| Formula | Space group | Case | measured | Theory | Remark | Result |
|---|---|---|---|---|---|---|
| Bi3GaMo2O12 | P-4 | interstitial He | - | DFT (r2SCAN) | - | single-atom helium binding energy in the host -0.37 eV; ΔV on adding one He atom 6.8 Å^3; Δμ_tot of the cell upon incorporation of a single He atom 0.00 μ_B |
| half-Heusler LiCaP | - | - | - | DFT (r2SCAN) | - | shear modulus G 21 GPa; modulus of elasticity 54 GPa |
| PuOCl | P4/nmm | - | volume = 18.22 Å³/atom (diffraction) | DFT (r2SCAN) | - | mean atomic volume 18.4 Å3/atom |
| Ti2Ru2C3 | C2/m, #12 | - | - | DFT (r2SCAN) | - | frequency of the lowest Γ-point optical mode (negative values denote imaginary frequencies) 169.7 cm-1 |
| NaPb2IO6 | Fm-3m, #225 | - | - | r2SCAN shifted to the HSE06 gap | - | direct-transition absorption onset at α = 10 × 10⁴ cm⁻¹ 5.00 eV; direct contribution to the absorption coefficient at 589 nm 0.00 per μm; ideal solar cell efficiency η (thickness L = 0.5 μm, direct absorption) 0.0 % |
| Hf2Nb3C5 | C2/m, #12 | W atom occupying a Nb lattice site (site 2 of 2), 1 out of 9 | - | DFT (PBEsol) | - | N(E) within ~0.4 eV of EF 0.300 states/eV per atom |
| Pd4AgZn5 | P4/mmm | - | - | DFT (r2SCAN) | - | nearest-neighbour Pd–Zn distance 2.63 Å; nearest-neighbour Ag–Zn distance 2.78 Å |
| Ga4NP2As | I-42m, #121 | strained +5.4% in shear between [110] and [001] | - | DFT (PBEsol) | - | frequency of the lowest Γ-point optical mode (negative values denote imaginary frequencies) 97.38 cm-1 |
| RaSrCu2O4 | P4/mmm, #123 | - | - | r2SCAN+U | - | magnetization M 0.00 Bohr magnetons per atom |
| GeSb4S7 | P21/m, #11 | (001) surface plane, outermost layer S, subsurface Sb, from the bulk band edges | - | r2SCAN+rVV10 | - | surface electron affinity 4.34 eV |
| Cu3Ga4 | C2/m, #12 | - | - | DFT (r2SCAN) | - | Re(ε) at 633 nm -13; Im(ε) at 633 nm 27 |
| MgRh3Al2 | P4/mmm, #123 | - | - | DFT (r2SCAN) | - | second-order elastic constant C11 328 GPa; second-order elastic constant C12 112 GPa; second-order elastic constant C13 106 GPa; second-order elastic constant C33 290 GPa; second-order elastic constant C44 108 GPa; second-order elastic constant C66 107 GPa |
| In4AsPSb2 | Cm, #8 | strained +2.4% in shear between [010] and [100] | - | DFT (r2SCAN) | - | mean nearest-neighbour distance 2.651 Å; smallest first-neighbour distance of phosphorus 2.572 Å; maximum distance from P to its first-shell neighbors 2.630 Å |
| ZnBeGe2N4 | I-4, #82 | - | - | DFT (r2SCAN) | - | vibrational contribution to the free energy at 50 K 88 meV per atom; vibrational contribution to the free energy at 100 K 87 meV per atom; vibrational contribution to the free energy at 200 K 82 meV per atom; vibrational contribution to the free energy at 298 K 71 meV per atom; vibrational contribution to the free energy at 600 K 6 meV per atom; vibrational contribution to the free energy at 1000 K -132 meV per atom |
| Y3BiO7 | P-1 | Bi vacancy, site 1b at 0 0 0.5 | - | r2SCAN with HSE06 band edges | - | trap level Et − Ev (3+/2+) 0.77 eV; trap depth Ec − Et (3+/2+) 2.28 eV; trap level Et − Ev (1-/2-) 1.67 eV; trap depth Ec − Et (1-/2-) 1.38 eV; trap level Et − Ev (2-/5-) 2.17 eV; trap depth Ec − Et (2-/5-) 0.88 eV |
| CaIn4Bi2 | C2/m, #12 | - | - | N12 | - | mean atomic volume 27.4 Å3/atom |
| GeSiSe3 | C2/m, #12 | - | - | r2SCAN and r2SCAN+rVV10 | - | optical permittivity ε_opt 7.35; ε0 − ε∞ 2.88; RI 2.71; double refraction 0.343; below-gap reflectance 0.213; electronic polarizability 20.4 Å³ per formula unit |
| Cs2KScF6 | Fm-3m, #225 | - | - | r2SCAN + spin-orbit coupling | - | magnitude of the valence-band spin splitting 0.00 meV; k-linear spin-splitting coefficient of the valence band 0.00 eV Å; conduction-electron spin splitting 0.00 meV; spin-splitting parameter α of the conduction band 0.00 eV Å |
| film of Os (0001) on Sb2O3 (100) | - | - | - | r2SCAN+rVV10 with HSE06 band edges | - | n-SBH 1.26 eV |
| Ba3As2O8 (0001)/hexagonal MoS2 (0001) | - | - | - | r2SCAN+rVV10 with HSE06 band edges | - | valence band offset Ev(film) − Ev(substrate) -0.07 eV; conduction band offset Ec(film) − Ec(substrate) 4.75 eV |
| cubic cadmium telluride | - | complex formed by an Ag atom occupying a Cd lattice site and a Cd vacancy | - | DFT (r2SCAN) | Ag_Cd–v_Cd(-3) is lower with its parts further apart; Ag_Cd–v_Cd can rearrange into a lower defect | trap level Et − Ev (2-/3-) 0.86 eV |
| Zr5Co4Ni | P4/mmm, #123 | - | - | DFT (r2SCAN) | - | magnetization M 0.00 Bohr magnetons per atom |
| Ba3AsP2 | P-62m | - | - | r2SCAN+rVV10 | - | electron effective mass for density of states calculations 0.50 m₀; conduction-band effective DOS at 300 K 8.9e+18 per cm³; energy offset of the second conduction band from the first 0.23 eV; hole effective mass 1.5 m₀; DOS effective mass m*_DOS (holes) 2.7 m₀; effective density of states at the valence band edge at 300 K 1.1e+20 per cm³ |
| Zr3AlC2 MAX phase | - | single calcium impurity atom | - | DFT (r2SCAN) | it replaces Al | enthalpy of solution at saturation 1.19 eV; solute-induced volume change 7.4 Å³ per solute atom |